Calculated properties

Formula & Space group & System & Functional & Remark & Result & lab value \\
\hline
MgTiZr2C & P4/mmm & on the lattice of MgScZr2C & PBEsol+DMFT & - & Sommerfeld coefficient γ 8.320 mJ/(mol K²) & - \\
RuCo$_2$AgCu$_4$ & R-3m & - & PBEsol+DMFT & - & Sommerfeld coefficient γ 99.28 mJ/(mol K²) & - \\
Y6CuBr10 & P-1 & - & r2SCAN+rVV10 & - & E$_{hull}$ 4 meV per atom; E$_{coh}$ 4.38 eV atom⁻¹; DOS(E$_F$) 0.34 per eV per atom; bare electronic specific heat coefficient γ 13.4 mJ/(mol K²); crystal density 4.56 g cm⁻³ & - \\
amorphous IGTO (Sn:In:Ga = 63:24:13) & - & - & r2SCAN+rVV10 & a learned potential made the glass & phonon entropy S$_{ph}$ (T = 300 K) 2.42 k_B per atom; zero-point vibrational energy (ZPVE) 67.4 meV per atom & - \\
Y$_5$Al$_4$ & C2/m & - & DFT (r2SCAN) & - & E$_{hull}$ 20 meV per atom; E$_{coh}$ 4.30 eV atom⁻¹; DOS(E$_F$) 0.51 per eV per atom; bare electronic specific heat coefficient γ 10.80 mJ/(mol K²); crystal density 3.89 g cm⁻³ & - \\
GeSb$_2$Se$_6$ & P-1 & - & PET-MAD, harmonic, on a structure that the potential relaxed and DFT didn't & - & upper-to-lower edge frequency ratio of the lowest phonon band gap (machine-learning potential, 1 if no gap) 1.04; vibrational zero-point energy calculated with a machine learning force field 23.4 meV per atom; harmonic lattice entropy at 298 K from ML force field phonons 385.2 J/(mol K) & - \\
Y$_2$Pd$_3$Au$_3$ & R32 & - & DFT (r2SCAN) & - & E$_{hull}$ 89 meV per atom; E$_{coh}$ 4.61 eV atom⁻¹; DOS(E$_F$) 0.50 per eV per atom; bare electronic specific heat coefficient γ 9.36 mJ/(mol K²); crystal density 11.85 g cm⁻³; E$_{form}$ (SOC) -0.760 eV atom⁻¹ & - \\
Sc$_4$AgP & F-43m & - & DFT (r2SCAN) & - & E$_{hull}$ 22 meV per atom; E$_{coh}$ 4.40 eV atom⁻¹; DOS(E$_F$) 0.87 per eV per atom; bare electronic specific heat coefficient γ 12.30 mJ/(mol K²); crystal density 4.32 g cm⁻³ & - \\
AlTi(BO$_3$)$_2$ & P2/c & - & r2SCAN+U, quasi-harmonic to first order, at constant pressure, with the electrons' part, if any & - & C$_p$(300 K) from r2SCAN+U 149 J/(mol K) & - \\
VCr$_2$ & I4/mmm & - & PET-OMAD-S (machine-learned potential) & - & frequency of the lowest Γ-point optical mode (negative values denote imaginary frequencies) 232.6 1/cm; directionally averaged linear coefficient of thermal expansion (CTE) at 300 K 7.962 ppm/°C; CTE perpendicular to c at 300 K 7.809 ppm/°C; linear thermal expansivity along c at 300 K 8.269 ppm/°C; macroscopic Grüneisen parameter at 300 K 1.686; C$_p$(300 K) 67.38 J/(mol K) & - \\
CaInGa$_2$ & P4/mmm & - & DFT (r2SCAN) & - & E$_{hull}$ 169 meV per atom; E$_{coh}$ 2.86 eV atom⁻¹; DOS(E$_F$) 0.38 per eV per atom; bare electronic specific heat coefficient γ 3.56 mJ/(mol K²); crystal density 5.61 g cm⁻³ & - \\
Pt$_3$In$_2$ with 4/12 of the Pt sublattice occupied by Au and 4/8 of the In sublattice by Zn & - & - & DFT (r2SCAN) & - & volumetric change from elements to compound 2.74 %; energy of formation ΔE$_f$ -0.446 eV/atom; decomposition energy (compound minus competing phases) 0.045 eV/atom & - \\
La4SnGeN & Cmcm & - & DFT (r2SCAN) & - & E$_{hull}$ 66 meV per atom; E$_{coh}$ 4.99 eV atom⁻¹; DOS(E$_F$) 0.50 per eV per atom; bare electronic specific heat coefficient γ 8.26 mJ/(mol K²); crystal density 6.18 g cm⁻³; E$_{form}$ (SOC) -1.046 eV atom⁻¹ & - \\
Pd8CuAl2 & C2/m & - & DFT (r2SCAN) & - & E$_{hull}$ 33 meV per atom; E$_{coh}$ 4.47 eV atom⁻¹; DOS(E$_F$) 0.39 per eV per atom; bare electronic specific heat coefficient γ 10.2 mJ/(mol K²); crystal density 10.17 g cm⁻³ & - \\
Pt2NiAg & R-3m & (11-20) surface, 4.1 Å film & PBEsol+DMFT & - & Sommerfeld coefficient γ 78.12 mJ/(mol K²) & - \\
MgTiGa$_2$ & P4/mmm & - & PBEsol+DMFT & - & Sommerfeld coefficient γ 4.336 mJ/(mol K²) & - \\
Ni$_5$Sb$_2$ with 6/20 of the Ni sublattice occupied by Fe and 2/8 of the Sb sublattice by In & - & - & DFT (r2SCAN) & it fails the test of stability & volumetric change from elements to compound -16.4 %; energy of formation ΔE$_f$ -0.0268 eV/atom; decomposition energy (compound minus competing phases) 0.16 eV/atom & - \\
NbZn$_2$ & I4/mmm & - & PBEsol+DMFT & - & Sommerfeld coefficient γ 2.259 mJ/(mol K²) & - \\
ordered ScRh$_2$Ge$_{0.5}$Si$_{0.5}$ & Amm2 & - & DFT (r2SCAN) & - & E$_{hull}$ 71 meV per atom; E$_{coh}$ 5.75 eV atom⁻¹; DOS(E$_F$) 0.45 per eV per atom; bare electronic specific heat coefficient γ 4.24 mJ/(mol K²); crystal density 8.23 g cm⁻³ & - \\
HgH & Fddd & - & r2SCAN+rVV10 & - & E$_{hull}$ 91 meV per atom; E$_{coh}$ 1.45 eV atom⁻¹; DOS(E$_F$) 0.07 per eV per atom; bare electronic specific heat coefficient γ 0.20 ×10⁻⁴ k_B/K per atom; crystal density 8.28 g cm⁻³; E$_{form}$ (SOC) 0.113 eV atom⁻¹ & - \\
TiRhPdZn & I-4m2 & - & DFT (r2SCAN) & - & E$_{hull}$ 19 meV per atom; E$_{coh}$ 4.65 eV atom⁻¹; DOS(E$_F$) 0.34 per eV per atom; bare electronic specific heat coefficient γ 3.24 mJ/(mol K²); crystal density 9.43 g cm⁻³ & - \\
ThGa$_2$ & P6/mmm & - & DFT (r2SCAN) & - & E$_{hull}$ 6 meV per atom; E$_{coh}$ 4.61 eV atom⁻¹; DOS(E$_F$) 0.19 per eV per atom; bare electronic specific heat coefficient γ 1.32 mJ/(mol K²); crystal density 9.27 g cm⁻³; E$_{form}$ (SOC) -0.741 eV atom⁻¹ & ThGa2 (I41/amd): formation enthalpy = -165.3 kJ/mol, or -0.5711 eV/atom (298.15 K, high-temperature gallium solution calorimetry) \\
B2 ScIr & Pm-3m & - & DFT (r2SCAN) & - & E$_{hull}$ 0.0 meV per atom; E$_{coh}$ 6.70 eV atom⁻¹; DOS(E$_F$) 0.19 per eV per atom; bare electronic specific heat coefficient γ 0.88 mJ/(mol K²); crystal density 11.88 g cm⁻³; E$_{form}$ (SOC) -1.103 eV atom⁻¹ & formation enthalpy = -180 kJ/mol (by direct synthesis calorimetry) \\
CaTaPd6 & P4/mmm & - & DFT (r2SCAN) & - & E$_{hull}$ 0.0 meV per atom; E$_{coh}$ 4.89 eV atom⁻¹; DOS(E$_F$) 0.24 per eV per atom; bare electronic specific heat coefficient γ 4.64 mJ/(mol K²); crystal density 11.09 g cm⁻³; E$_{form}$ (SOC) -0.559 eV atom⁻¹ & - \\